| formula | symmetry | method | remark | result | expt. |
|---|---|---|---|---|---|
| GaZnBaF7 | P2_1/c, #14 | DFT (r2SCAN) | - | ε_∞ 2.37; phonon contribution to the static permittivity 6.70; RI 1.54; birefringence Δn 0.019; sub-bandgap reflectance 0.045; electronic contribution to the polarizability 9.78 Å³ per formula unit | - |
| NiCuF4 | P2_1/c, #14 | r2SCAN+U and HSE06 | - | ε_∞ 2.50; phonon contribution to the static permittivity 2.87; RI 1.58; birefringence Δn 0.043; sub-bandgap reflectance 0.051; electronic contribution to the polarizability 5.35 Å³ per formula unit | - |
| MFM-300(V(III)) (C16H8O10V2) | - | r2SCAN+rVV10 and HSE06 | - | ε_∞ 2.15; phonon contribution to the static permittivity 0.68; RI 1.47; birefringence Δn 0.163; sub-bandgap reflectance 0.036; electronic contribution to the polarizability 45.5 Å³ per formula unit | - |
| MoInSr2O6 | P2_1/c, #14 | hybrid DFT (HSE06) | - | ε_∞ 4.44; RI 2.11; birefringence Δn 0.014; sub-bandgap reflectance 0.127; electronic contribution to the polarizability 16.9 Å³ per formula unit | - |
| barium sulfate | Pnma, #62 | hybrid DFT (HSE06) | - | ε_∞ 2.62 | - |
| C14H24FeKN8 | I4/m | hybrid DFT (HSE06) | - | ε_∞ 2.49; RI 1.58; birefringence Δn 0.004; sub-bandgap reflectance 0.050; electronic contribution to the polarizability 35.5 Å³ per formula unit | - |
| BiScWO6 | P-31c | DFT (r2SCAN) | has imaginary modes | ε_∞ 5.84; RI 2.42; birefringence Δn 0.047; sub-bandgap reflectance 0.172; electronic contribution to the polarizability 17.6 Å³ per formula unit; maximum polar LO phonon wavenumber 717 1/cm | - |
| SbO5As | P2_12_12_1, #19 | hybrid DFT (HSE06) | - | ε_∞ 3.00; RI 1.73; birefringence Δn 0.048; sub-bandgap reflectance 0.072; electronic contribution to the polarizability 9.53 Å³ per formula unit | - |
| Zn2CdMg2S5 | I-4m2, #119 | hybrid DFT (HSE06) | - | ε_∞ 4.53; RI 2.13; birefringence Δn 0.012; sub-bandgap reflectance 0.130; electronic contribution to the polarizability 28.2 Å³ per formula unit | - |
| Al2Mg2BaN4 | Cm, #8 | hybrid DFT (HSE06) | - | ε_∞ 4.99; RI 2.23; birefringence Δn 0.062; sub-bandgap reflectance 0.146; electronic contribution to the polarizability 15.7 Å³ per formula unit | - |
| beta-titanium tribromide | P6_3/mcm, #193 | r2SCAN+U+rVV10 and HSE06 | - | ε_∞ 4.05; phonon contribution to the static permittivity 2.34; RI 2.01; birefringence Δn 0.354; sub-bandgap reflectance 0.113; electronic contribution to the polarizability 14.0 Å³ per formula unit | - |
| Ca6Se5S | C2/m, #12 | hybrid DFT (HSE06) | - | ε_∞ 4.91; RI 2.22; birefringence Δn 0.001; sub-bandgap reflectance 0.143; electronic contribution to the polarizability 41.0 Å³ per formula unit | - |
| quadruple perovskite Fe4Cu3LuO12 | - | r2SCAN+U and HSE06 | has imaginary modes | ε_∞ 7.86; RI 2.80; birefringence Δn 0.000; sub-bandgap reflectance 0.225; electronic contribution to the polarizability 33.0 Å³ per formula unit; maximum polar LO phonon wavenumber 660 1/cm | - |
| AlZnON | Pca2_1, #29 | hybrid DFT (HSE06) | - | ε_∞ 3.91; RI 1.98; birefringence Δn 0.021; sub-bandgap reflectance 0.108; electronic contribution to the polarizability 5.18 Å³ per formula unit | - |
| Ge3AsP2 | C2/m, #12 | hybrid DFT (HSE06) | - | ε_∞ 10.8; RI 3.29; birefringence Δn 0.292; sub-bandgap reflectance 0.285; electronic contribution to the polarizability 24.4 Å³ per formula unit | - |
| Al2O3 | C2/m | hybrid DFT (HSE06) | - | ε_∞ 2.95; RI 1.72; birefringence Δn 0.010; sub-bandgap reflectance 0.070; electronic contribution to the polarizability 4.32 Å³ per formula unit | Al2O3 (corundum, R-3c): size of the birefringence 0.008 (ruby and sapphire varieties); Al2O3 (phase not stated): electronic permittivity 3.1, refractive index 1.76 (at 500 nm, bulk) |
| Co4Sr3BaO12 | P1, #1 | r2SCAN+U and PBEsol+U | - | ε_∞ 6.21; phonon contribution to the static permittivity 11.4; RI 2.49; birefringence Δn 0.777; sub-bandgap reflectance 0.183; electronic contribution to the polarizability 38.0 Å³ per formula unit | - |
| Ba2NO6H3 | P-62m, #189 | hybrid DFT (HSE06) | - | ε_∞ 2.66; RI 1.63; birefringence Δn 0.050; sub-bandgap reflectance 0.058; electronic contribution to the polarizability 13.5 Å³ per formula unit | size of the birefringence 0.08 (at 589.6 nm, retardation in a polarizing microscope) |
| Cd2Zn2TeSe3 | C2 | r2SCANh | - | ε_∞ 6.44; wavenumber of the lowest optical phonon at the Γ point 50 1/cm; max. Gamma-point phonon frequency (incl. LO/TO splitting) 231 1/cm | - |
| RhFeZnO4 | Imma, #74 | hybrid DFT (HSE06) | - | ε_∞ 5.23; RI 2.29; birefringence Δn 0.108; sub-bandgap reflectance 0.153; electronic contribution to the polarizability 10.6 Å³ per formula unit | - |
| cesium oxotetrafluorovanadate(V) | Pnma, #62 | hybrid DFT (HSE06) | - | ε_∞ 2.33; RI 1.53; birefringence Δn 0.021; sub-bandgap reflectance 0.043; electronic contribution to the polarizability 8.90 Å³ per formula unit | - |
| Rb2B12H12 | Fm-3 | hybrid DFT (HSE06) | - | ε_∞ 2.47; RI 1.57; birefringence Δn 0.000; sub-bandgap reflectance 0.049; electronic contribution to the polarizability 25.0 Å³ per formula unit | - |
| CdHgTeS | R3m, #160 | hybrid DFT (HSE06) | - | ε_∞ 8.61; RI 2.94; birefringence Δn 0.272; sub-bandgap reflectance 0.242; electronic contribution to the polarizability 20.4 Å³ per formula unit | - |
| barium thioaluminate | Cccm, #66 | r2SCAN and r2SCAN+rVV10 | - | ε_∞ 4.12; phonon contribution to the static permittivity 3.28; RI 2.03; birefringence Δn 0.069; sub-bandgap reflectance 0.116; electronic contribution to the polarizability 21.5 Å³ per formula unit | - |
| Bi2YO4Cl | P4/mmm, #123 | hybrid DFT (HSE06) | - | ε_∞ 4.84; RI 2.20; birefringence Δn 0.147; sub-bandgap reflectance 0.141; electronic contribution to the polarizability 17.9 Å³ per formula unit | - |
| CaPS4 | P-1, #2 | hybrid DFT (HSE06) | - | ε_∞ 4.18; RI 2.04; birefringence Δn 0.196; sub-bandgap reflectance 0.118; electronic contribution to the polarizability 18.4 Å³ per formula unit | - |
| TmCuS2 | Pnma | hybrid DFT (HSE06) | - | ε_∞ 6.32; RI 2.51; birefringence Δn 0.127; sub-bandgap reflectance 0.186; electronic contribution to the polarizability 12.2 Å³ per formula unit | - |
| FeLiSe4O10 | Pnc2, #30 | hybrid DFT (HSE06) | - | ε_∞ 3.90; RI 1.97; birefringence Δn 0.059; sub-bandgap reflectance 0.107; electronic contribution to the polarizability 24.7 Å³ per formula unit | - |
| scandium formate | R-3c, #167 | hybrid DFT (HSE06) | - | ε_∞ 2.59; RI 1.61; birefringence Δn 0.254; sub-bandgap reflectance 0.054; electronic contribution to the polarizability 11.6 Å³ per formula unit | - |
| Mn2SrBaO6 | P6_3/mmc, #194 | r2SCAN+U and HSE06 | - | ε_∞ 5.41; phonon contribution to the static permittivity 15.4; RI 2.33; birefringence Δn 0.276; sub-bandgap reflectance 0.159; electronic contribution to the polarizability 17.4 Å³ per formula unit | - |
| K2TiI6O18 | R-3, #148 | hybrid DFT (HSE06) | - | ε_∞ 3.88; RI 1.97; birefringence Δn 0.023; sub-bandgap reflectance 0.107; electronic contribution to the polarizability 49.0 Å³ per formula unit | - |
| indium sulfide | Cm, #8 | hybrid DFT (HSE06) | - | ε_∞ 6.51; RI 2.55; birefringence Δn 0.258; sub-bandgap reflectance 0.191; electronic contribution to the polarizability 17.6 Å³ per formula unit | In2S3 (I41/amd): electronic permittivity 6.5; In2S3 (γ, P-3m1): refractive index 2.84 (300 K, Sb-doped) |